First-principles data

Within r2SCAN+rVV10, Cl6 H8 N2 Tc1 (No. 225) is found to have a volume per atom of 14 Å³/atom.
yttrium monoaluminate (YAlO3) (No. 167) was studied in DFT-r2SCAN, where its volume per atom equals 10 Å³/atom. In experiments on YAlO3 (P63/mmc), the volume is 12.34 Å³/atom (diffraction).
CuAu-type NbIr was studied in DFT-r2SCAN, where its volume per atom equals 16 Å³/atom. Measurements on it find a volume of 15.67 Å³/atom (diffraction).
Within DFT-PBE, sodium acid fluoride (NaHF2) (No. 166) is found to have a volume per atom of 13 Å³/atom. As measured, NaHF2 (R-3m) has a volume of 11.98 Å³/atom (diffraction).